DFT results

rhombohedral Sr2FeCuO6 (#148) by MACE-MPA-0 (machine-learned potential) (remark: doubtful) → lowest optical-branch frequency at the BZ center (negative for an imaginary mode) 28.14 cm^-1
MgGa2F6 (C2/c) by r2SCAN shifted to the HSE06 gap → principal refractive index at 589 nm (31° from a) 1.49, refractive index (589 nm, 49° from c) 1.52, refractive index n_b at 589 nm 1.53
rhombohedral AgAlS2 (#160) by hybrid DFT (HSE06) → calculated E_g^dir 2.78 eV, calculated band gap with SOC 2.69 eV [measured: AgAlS2 (I-42d): band gap 3.13 eV (single crystal, room-temperature gap)]
hexagonal ErH3O3(0001) surface (#176), 3.5 Å film by DFT (r2SCAN) (remark: not the ground state) → maximum atom-resolved spin moment 2.961 μB
Hf3Ir3Co3AlIn2 (Imm2) by r2SCAN+rVV10 → calculated bandgap energy 0.00 eV
orthorhombic CuAu8Sn2 (#71) by DFT (r2SCAN) → ratio of absorption cross-section to particle volume for a small sphere suspended in water at wavelengths of 400 to 700 nm 18 μm²/μm³, ratio of absorption cross-section to particle volume for a small sphere suspended in water at wavelengths of 700 to 1350 nm 2.5 μm²/μm³
Sr5Mn5O13 (P4/m) by hybrid DFT (HSE06) → largest magnitude of the magnetisation integrated over one Mn-centred atomic sphere 3.20 μB
PuIr2Si2 (P4/nmm) by DFT (r2SCAN) → magnitude of the spin contribution to the plutonium magnetic moment in the presence of SOC 4.49 μB